Calculated properties

Q: What does r2SCAN give for Cs2ThMo3O12 in Pnnm?
A: The me* is 12.00 m_0.

Q: What does r2SCAN+rVV10 give for Cs3AsO3 in P213?
A: The me* is 1.10 m_0.

Task: estimate the GLLB-SC result for titanium dioxide (TiO2) in P3121.
Answer: me* 1.40 m_0
Experimentally, TiO2 (anatase, I41/amd) has an electron mass of 1 m_e (single crystal).

Q: What does r2SCAN give for Bi2S2Se in Pnnm?
A: The me* is 0.18 m_0.

Q: What does r2SCAN+U give for BaAg2NiF6 in P21/c?
A: The me* is 0.51 m_0.

Task: estimate the PBEsol result for Na2LiBi3ZrS8 in C2/m.
Answer: me* 0.43 m_0

Task: estimate the r2SCAN+U result for BaMoO3 in Cm.
Answer: me* 4.80 m_0

Q: What does r2SCAN+rVV10 give for Cs2KHTe in P4/mmm?
A: The me* is 0.46 m_0.

Task: estimate the r2SCAN result for RaPdF6 in R-3m (remark: doubtful).
Answer: me* 1.92 m_0

Task: estimate the r2SCAN+U+rVV10 result for thallium iron trichloride (TlFeCl3) in C2/m.
Answer: me* 26.00 m_0

Task: estimate the MS2 result for Sr2ScSbO6 in C2/m.
Answer: me* 0.61 m_0

Q: What does r2SCAN+rVV10 give for Cs2Se3 in Cmc21?
A: The me* is 0.52 m_0.

Q: What does r2SCAN+rVV10 give for Ag2ZnAlF7 in Imma?
A: The me* is 0.54 m_0.

Task: estimate the r2SCAN+rVV10 result for Pr2H2Br3Cl in P3m1.
Answer: me* 2.50 m_0

Task: estimate the LDA result for molybdenum diselenide (MoSe2) in P-6m2.
Answer: me* 0.57 m_0
When MoSe2 (1H monolayer, P63/mmc) is measured, the electron mass is 0.8 m_e (monolayer, temperature dependence of Shubnikov-de Haas oscillation amplitude).

Task: estimate the r2SCAN+D3(BJ) result for Cd2AsCl in I-42d.
Answer: me* 0.12 m_0

Task: estimate the r2SCAN+rVV10 result for Ag2MnP2S6 in C2/c.
Answer: me* 0.55 m_0

Q: What does r2SCAN+rVV10 give for AlI2Cl in Cm?
A: The me* is 0.50 m_0.

Q: What does r2SCAN+rVV10 give for SrIn2Se4 in I422?
A: The me* is 0.31 m_0.

Q: What does SCAN give for GaBN2 in R3m?
A: The me* is 0.43 m_0.

Task: estimate the r2SCAN result for CaAlBiO in P63mc.
Answer: me* 0.22 m_0

Q: What does LDA give for InGa2AlO6 in R-3?
A: The me* is 0.28 m_0.

Task: estimate the r2SCAN+rVV10 result for Cs4CuSb2Cl12 in C2/m.
Answer: me* 1.40 m_0

Q: What does r2SCAN give for NaLaZr2O6 in Imm2?
A: The me* is 1.10 m_0.